Experimental results

As measured, YVO3 (orthorhombic distorted perovskite (GdFeO3 type), C-type orbital order, Pnma, Z = 4, 65 K, Pbnm setting, neutron powder diffraction) is found to have a unit-cell volume of 222.9 Å³.

NbC (cubic, Fm-3m, Z = 4, X-ray diffraction) was studied experimentally, and its unit-cell volume equals 88.84 Å³.